First-principles data

Crystal & Symmetry & System & Theory & Remark & Calculated Eg [eV] & measured \\
\hline
barium strontium cadmium antimonide BaSrCd2Sb4 & P4/nmm & 2 + 2 superlattice & DFT (PBEsol) & - & 0.00 & - \\
Cu-Ag-Sn compound CuAgSn4 & C2/c & - & r2SCAN meta-GGA & - & 0.00 & - \\
GaGe2Sb & I-42d & - & HSE06 hybrid DFT & doubtful & 0.26 & - \\
C11H15BF2 & P-1 & - & HSE06 hybrid DFT & - & 4.20 & - \\
GeSb4Se7 & P-3m1 & - & HSE06 hybrid DFT & - & 0.39 & - \\
Fe-Co-Ni compound FeCo3Ni3 & R3m & - & PBEsol+DMFT & - & 0.00 & - \\
CuBiSeO & P4/nmm & at 3 GPa & HSE06 hybrid DFT & - & 1.33 & CuBiSeO (tetragonal ZrCuSiAs type, P4/nmm) at ambient pressure: band gap 0.8 eV (powder, 300 K, UV-Vis diffuse reflectance) \\
strontium tantalum titanium oxide Sr3Ta2TiO9 & P-3m1 & -2.4% uniaxial strain along [11-20] & HSE06 hybrid DFT & - & 0.00 & - \\